Computed values

We ran HSE06 hybrid DFT on potassium lithium arsenide (KLi2As) in No. 194 and found that its calculated direct band gap is 1.01 eV.
We ran DFT (PBE) on U7Sn2B10 in P-3m1 and found that its crystallographic density D_x is 12.94 g cm⁻³, its formation energy ΔE_cp relative to the most competing phases is 13 meV per atom, its cohesion energy is 6.41 eV per atom and its electronic DOS g(E_F) is 1.03 per eV per atom.
When sodium fluoroborate in No. 31 is calculated with HSE06 hybrid DFT, the calculated electronic band gap is 10.1 eV.
When gadolinium ytterbium oxide (GdYb4O4) in No. 87 is calculated with r2SCAN meta-GGA, the maximum local magnetic moment is 7.09 μB, the μ_0M is 0.00 T, the abs(P(E_F)) is 0.0 % and the magnetic energy difference ΔE = E_other − E_FM (lowest-energy other order) is -47 meV per magnetic atom.
We ran DFT (PBEsol) on InGaAsSb in P4mm and found that its bulk modulus K is 46 GPa.
When CaMg2F6 in P-31m (ion: Mn2+, site: Ca) is calculated with a hybrid's calculation of manganese's light (HSE06 ΔSCF on r2SCAN+U's structure, scaled to measurement), the Mn²⁺ emission energy is 2.48 eV.
We ran rev-vdW-DF2 on AgBi(IO3)4 in No. 9 and found that its ΔE_f is -0.5 eV per atom.
When lithium copper indium sulfide (LiCuInS3) in No. 44 (under 6 GPa) is calculated with DFT (PBE), the near-Fermi-level density of states (DOS, window half-width ≈ 0.2 eV) is 0.358 states/eV per atom.
When intermetallic La2Co5 in No. 166 is calculated with r2SCAN meta-GGA, the crystallographic density D_x is 7.19 g cm⁻³, the cohesion energy is 4.52 eV per atom and the electronic DOS g(E_F) is 0.67 per eV per atom.
When gallium aluminum oxide (GaAlO3) in No. 161 is calculated with r2SCAN meta-GGA, the crystallographic density D_x is 5.32 g cm⁻³ and the cohesion energy is 5.67 eV per atom.
Experiment gives unstrained AlN (hexagonal, P63mc) a band gap of 5.9 eV (293 K). We ran GW (G₀W₀@PBEsol) on 2H-aluminum nitride ((0001) biaxial strain, ε = +2%) and found that its calculated minimum direct energy gap is 5.373 eV.
We ran r2SCAN+rVV10 on PbBiTe2Br in No. 166 and found that its magnetic moment per atom is 0.0 Bohr magnetons per atom.
We ran r2SCAN meta-GGA on TiCoGe in P-62m (remark: doubtful: it includes the strain energy of another functional's geometry) and found that its ΔE_f is -0.6 eV per atom.
When KPt3P4 in P6/mmm is calculated with r2SCAN meta-GGA, the crystallographic density D_x is 6.74 g cm⁻³, the cohesion energy is 4.47 eV per atom and the electronic DOS g(E_F) is 0.40 per eV per atom.
When sodium ytterbium bismuth fluoride (Na2Yb2Bi2F) in No. 139 is calculated with r2SCAN meta-GGA, the crystallographic density D_x is 6.96 g cm⁻³, the formation energy ΔE_cp relative to the most competing phases is 76 meV per atom, the cohesion energy is 3.05 eV per atom and the electronic DOS g(E_F) is 0.97 per eV per atom.
We ran r2SCAN meta-GGA on niobium vanadium tin hydride (Nb2VSnH) in No. 40 and found that its crystallographic density D_x is 8.17 g cm⁻³, its formation energy ΔE_cp relative to the most competing phases is 23 meV per atom, its cohesion energy is 4.87 eV per atom and its electronic DOS g(E_F) is 0.30 per eV per atom.
We ran DFT (PBEsol) on scandium gallium nitride (ScGaN2) in No. 156 and found that its crystallographic density D_x is 4.646 g cm⁻³, its mean nearest-neighbour (NN) spacing is 1.984 Å, its a-axis length is 3.358 Å, its c is 5.222 Å and its mean distance between the gallium site and the 4 closest atoms is 1.996 Å.
When silver manganese oxide (Ag5Mn4O10) in No. 1 is calculated with r2SCAN+U, the crystallographic density D_x is 6.75 g cm⁻³.
We ran r2SCAN+D4 on zinc iodate in No. 4 and found that its magnetic moment per atom is 0.0 Bohr magnetons per atom.
In the lab, Li3PO4 (Pmn21) shows a formation enthalpy of -2096 kJ/mol (powder, 298.15 K, evaluated thermochemical data). When beta-lithium phosphate is calculated with r2SCAN+rVV10, the ΔE_f is -2.6 eV per atom.
When cesium iodate in No. 160 is calculated with r2SCAN meta-GGA, the high-frequency dielectric constant ε_∞ is 3.19, the lowest zone-center optical phonon frequency is 78 1/cm, the highest phonon frequency at Γ with the non-analytical term correction is 807 1/cm and the mean polar phonon frequency is 99 1/cm.
When AlNbO4 in Cmmm is calculated with DFT-LDA, the electron effective mass is 0.85 m_0.
We ran rev-vdW-DF2 on orthorhombic thallium(I) fluoride in No. 57 and found that its magnetic moment per atom is 0.0 Bohr magnetons per atom.
When Lu2O3 in Pnma is calculated with r2SCAN+rVV10, the magnetic moment per atom is 0.0 Bohr magnetons per atom.
When lithium iron oxide (Li3Fe2O5) in No. 12 is calculated with r2SCAN+U, the maximum local magnetic moment is 3.94 μB, the μ_0M is 0.13 T and the magnetic energy difference ΔE = E_other − E_FM (lowest-energy other order) is -35 meV per magnetic atom.
We ran DFT-LDA on TiSi2C3 in No. 156 (remark: doubtful) and found that its electron effective mass is 0.94 m_0.
In the lab, unstrained KNbO3 (orthorhombic, Amm2) shows a thermal conductivity of 4 W/(m K). We ran DFT (PBEsol) on rhombohedral KNbO3 in R3m (-2.25% biaxial strain in the (0001) plane) and found that its lowest q = 0 optical phonon frequency ν_opt (minus sign if imaginary) is 170.8 1/cm, its Tr(κ_L)/3 at 300 K is 9.014 W/mK, its κ_L perpendicular to c at 300 K is 8.948 W/mK, its lattice thermal conductivity parallel to c (300 K) is 9.146 W/mK and its average κ_L at 300 K (isotopically pure) is 9.066 W/mK.
We ran DFT (PBEsol) on wurtzite zinc sulphide (uniaxial [0001] strain of +0.5%) and found that its mean lateral strain ε_lat is -0.120 %.
When a free-standing 2D crystal of boron nitride in No. 187 (3-layer) is calculated with r2SCAN+rVV10, the cleavage energy is 0.4 J m-2.
When a (11-20)-oriented Si2CGe surface in No. 160 (film thickness 8.4 Å) is calculated with DFT (PBEsol), the workfunction is 4.4 eV.
When Rb3AuSn4 in Pmmn is calculated with r2SCAN+rVV10, the volume per atom is 38 Å3/atom.
When cesium silver bromide (CsAgBr2) in No. 63 is calculated with HSE06 hybrid DFT, the calculated electronic band gap is 3.3 eV.